## MoAlB MAB phase (Cmcm, No. 63)
r2SCAN with the coupling to phonons results
linear specific heat coefficient at the r2SCAN level: 1.96 mJ/(mol K²)
expt.: Sommerfeld coefficient = 1.941 mJ/(mol K²) (from the low-temperature heat capacity, on a polycrystal)

## β-Sn (I41/amd, No. 141), mu star: 0.09
r2SCAN, with the coupling to phonons results
linear specific heat coefficient at the r2SCAN level: 1.84 mJ/(mol K²)
expt.: Sommerfeld coefficient = 1.78 mJ/(mol K²) (β (white))

## A15 Nb3Sn
r2SCAN with the coupling to phonons results
linear specific heat coefficient at the r2SCAN level: 82.76 mJ/(mol K²)
expt.: Sommerfeld coefficient = 54.8 mJ/(mol K²) (below 22 K, by relaxation calorimetry, on a polycrystal)

## AlB2-type NbB2
r2SCAN with the coupling to phonons results
linear specific heat coefficient at the r2SCAN level: 4.24 mJ/(mol K²)
expt.: Sommerfeld coefficient = 2.22 mJ/(mol K²) (roughly, below 10 K, by relaxation calorimetry, on a polycrystal)